NbRuIrPt in Pmmm; r2SCAN; mean atomic volume 14.9 A^3/atom
In₃GaSbAs₃ in R3m; GAM; mean atomic volume 31.1 A^3/atom
Cd₂HfZrN₄ in P2/m; PET-OMAD-S (machine-learned potential); mean atomic volume 12.5 A^3/atom
WOF₄ in P-1; PET-OMATPES (a learned potential that was trained on r2SCAN), at its own relaxed structure and not DFT's; mean atomic volume 14.2 A^3/atom [experiment: WOF4 (C2/m): volume 14.86 Å³/atom (diffraction)]
Mg₇MnO₈ in P4/mmm, -0.5% strain applied along the [110] axis; MACE-MPA-0+D3(BJ) (machine-learned potential); mean atomic volume 9.6 A^3/atom
Mn₂WO₅ in Immm; r2SCAN+U; mean atomic volume 14.0 A^3/atom
BSb in F-43m; HSE06+D3; mean atomic volume 17.2 A^3/atom
LaSc₂MgPd₄ in R-3m; r2SCAN; mean atomic volume 19.8 A^3/atom
MoAuB₂ in P3m1; r2SCAN; mean atomic volume 11.4 A^3/atom
Ag₃P₂O₇ in Imma; r2SCAN; mean atomic volume 14.2 A^3/atom
Cs₂(OH)I in P2₁/m; r2SCAN+rVV10; mean atomic volume 33.4 A^3/atom
TiCoRh4Zn2 in P4/mmm; r2SCAN; mean atomic volume 13.5 A^3/atom
HfB in Cmcm; r2SCAN; mean atomic volume 12.9 A^3/atom
CaAg₂ZrF₈ in I-4; r2SCAN; mean atomic volume 14.0 A^3/atom
BaNi₂Al₃ in P6/mmm; r2SCAN; mean atomic volume 18.2 A^3/atom
Rh₇Ag in Fm-3m; BEEF-vdW; mean atomic volume 14.7 A^3/atom
Hf₂RhNiCu₂Al₂ in P-4m2; r2SCAN; mean atomic volume 14.7 A^3/atom
Pt₄Cu₃Sn in I4/mmm; r2SCAN; mean atomic volume 14.4 A^3/atom
WRu2Ga in Fm-3m; PET-OMAD-S (machine-learned potential); mean atomic volume 14.0 A^3/atom
NiS in Fm-3m; PBEsol; mean atomic volume 12.6 A^3/atom [experiment: NiS (R3m): volume 13.96 Å³/atom (diffraction)]
Sc2TiN3 in Cmcm; r2SCAN+D3(BJ); mean atomic volume 10.5 A^3/atom
Ag₃Zn₄Al₂ in C2/m; r2SCAN; mean atomic volume 15.5 A^3/atom
C₁₃H₁₄Cl₂N₂Zn in P2₁/m; r2SCAN+rVV10; mean atomic volume 10.3 A^3/atom
CsNO₂ in Imm2; AM05; mean atomic volume 24.4 A^3/atom
CoAl₆Ge₂ in P-6; PBEsol; mean atomic volume 16.2 A^3/atom
TiGe3S4Se4 in P3m1, at 1 GPa; r2SCAN+D3(BJ); mean atomic volume 20.5 A^3/atom
CuPuBr₅ in C2/c; r2SCAN+U+rVV10; mean atomic volume 32.9 A^3/atom
Mg₂B in Fm-3m; r2SCAN; mean atomic volume 16.1 A^3/atom
La₂PdSn₆ in Amm2; r2SCAN; mean atomic volume 27.5 A^3/atom
TiCoNi₂ in P4/mmm, +2% equibiaxial strain in (001); EAM (force field); mean atomic volume 12.5 A^3/atom
Fe₂NiP in I-4; PBE; mean atomic volume 11.0 A^3/atom
AgAlTe2 in I-42d; HSEsol; mean atomic volume 29.8 A^3/atom [experiment: volume 29.31 Å³/atom (diffraction)]